{"formula": "VMn3O6", "sg": "Cmc21", "xc": "HSE06 hybrid DFT", "computed min. direct gap [eV]": 3.04}
{"formula": "Ti2OSe2", "sg": "I4/mmm", "xc": "HSE06+D3", "computed min. direct gap [eV]": 0.90, "crystal density [g/cm^3]": 5.05}
{"formula": "V2CaBaO7", "sg": "Pnma", "xc": "HSE06 hybrid DFT", "computed min. direct gap [eV]": 4.86, "computed band gap with SOC [eV]": 4.84}
{"formula": "VAl2F9", "sg": "P-3m1", "xc": "r2SCAN+U", "computed min. direct gap [eV]": 1.88}
{"formula": "MnCrNbO6", "sg": "P42nm", "xc": "r2SCAN+U", "computed min. direct gap [eV]": 1.29}
{"formula": "MgScAlO4", "sg": "P2/m", "xc": "HSE06 hybrid DFT", "computed min. direct gap [eV]": 5.94, "crystal density [g/cm^3]": 3.55, "formation energy with respect to competing phases [meV/atom]": 35}
{"formula": "RuGdO4", "sg": "P-1", "xc": "HSE06 hybrid DFT", "computed min. direct gap [eV]": 1.90, "computed band gap with SOC [eV]": 1.85}
{"formula": "yttrium oxide bromide", "sg": "P4/nmm", "xc": "r2SCAN+rVV10", "computed min. direct gap [eV]": 4.90}
{"formula": "Be3Ac4O9", "sg": "R3", "xc": "HSE06 hybrid DFT", "computed min. direct gap [eV]": 5.43, "computed band gap with SOC [eV]": 5.29}
{"formula": "CsKCoBr4", "sg": "P21/m", "xc": "HSE06 hybrid DFT", "computed min. direct gap [eV]": 4.20}
{"formula": "BiSnPt2HfLu", "sg": "P-4m2", "xc": "HSE06 hybrid DFT", "computed min. direct gap [eV]": 0.73}
{"formula": "potassium monoferrite", "sg": "Pbca", "xc": "PBE0", "computed min. direct gap [eV]": 5.54}
{"formula": "TeSe2", "sg": "P21", "xc": "GW (G₀W₀@r2SCAN)", "computed min. direct gap [eV]": 1.69, "QP weight at the VBM": 0.75, "Z factor at the conduction band edge": 0.76, "computed band gap with SOC [eV]": 1.32, "computed min. direct gap (incl. SOC) [eV]": 1.60}
{"formula": "Mg2Cu3SbO6", "sg": "R-3c", "xc": "HSE06 hybrid DFT", "computed min. direct gap [eV]": 2.50, "computed band gap with SOC [eV]": 2.50, "computed min. direct gap (incl. SOC) [eV]": 2.50}
{"formula": "Cd2MgSe3", "sg": "Imm2", "xc": "HSE06 hybrid DFT", "computed min. direct gap [eV]": 2.11, "computed band gap with SOC [eV]": 1.99, "crystal density [g/cm^3]": 4.80, "formation energy with respect to competing phases [meV/atom]": 3}
{"formula": "Er2SeS2", "sg": "Immm", "xc": "HSE06+D3", "remark": "4f levels left out", "computed min. direct gap [eV]": 3.07, "computed band gap with SOC [eV]": 2.47}
{"formula": "Cd3K2Ge2S8", "sg": "C2", "xc": "HSE06 hybrid DFT", "computed min. direct gap [eV]": 3.10, "computed band gap with SOC [eV]": 2.83}
{"formula": "YOHSe", "sg": "P21/m", "xc": "HSE06 hybrid DFT", "computed min. direct gap [eV]": 3.78, "computed band gap with SOC [eV]": 3.04}
{"formula": "NpRh2Tl2S6", "sg": "C2/m", "xc": "r2SCAN meta-GGA", "computed min. direct gap [eV]": 0.71, "computed band gap with SOC [eV]": 0.50}
{"formula": "AgGeF5", "sg": "C2/c", "xc": "HSE06 hybrid DFT", "computed min. direct gap [eV]": 4.41, "computed band gap with SOC [eV]": 4.25, "computed min. direct gap (incl. SOC) [eV]": 4.27}
{"formula": "BaCu4VO17P4", "sg": "P4212", "xc": "r2SCAN+U", "computed min. direct gap [eV]": 1.42}
{"formula": "K2CaSiS4", "sg": "Pc", "xc": "HSE06 hybrid DFT", "computed min. direct gap [eV]": 4.22, "crystal density [g/cm^3]": 2.10}
{"formula": "Tb2SmRb3Te6", "sg": "C2/m", "xc": "HSE06 hybrid DFT", "remark": "4f levels left out", "computed min. direct gap [eV]": 2.55, "computed band gap with SOC [eV]": 1.62, "computed min. direct gap (incl. SOC) [eV]": 2.43}
{"formula": "LiNbO3-type manganese metatitanate", "xc": "HSE06 hybrid DFT", "computed min. direct gap [eV]": 3.33}
{"formula": "C17H14O3S2", "sg": "P-1", "xc": "HSE06 hybrid DFT", "computed min. direct gap [eV]": 3.77, "computed band gap with SOC [eV]": 3.65}
{"formula": "K2PmTbO4", "sg": "P2/m", "xc": "HSE06 hybrid DFT", "remark": "4f levels left out", "computed min. direct gap [eV]": 5.30}
{"formula": "PuFr2O3", "sg": "Cmc21", "xc": "HSE06 hybrid DFT", "computed min. direct gap [eV]": 3.16}
{"formula": "Fe2NiBr6Cl2", "sg": "P-3", "xc": "r2SCAN+U+rVV10", "computed min. direct gap [eV]": 2.21}
{"formula": "trigonal tellurium", "case": "structure from r2SCAN with the rVV10 vdW correction", "xc": "GLLB-SC", "computed min. direct gap [eV]": 0.39, "lab value": "band gap 0.32 eV (trigonal, quoted from earlier literature)"}
{"formula": "InNa3Sb2", "sg": "P21/c", "xc": "HSE06 hybrid DFT", "computed min. direct gap [eV]": 0.96, "computed band gap with SOC [eV]": 0.71, "computed min. direct gap (incl. SOC) [eV]": 0.78}
{"formula": "AlLiNa2As2", "sg": "Ibam", "xc": "HSE06 hybrid DFT", "computed min. direct gap [eV]": 2.26, "computed band gap with SOC [eV]": 1.94}
{"formula": "MgCuBaF7", "sg": "P21/c", "xc": "HSE06 hybrid DFT", "computed min. direct gap [eV]": 3.59}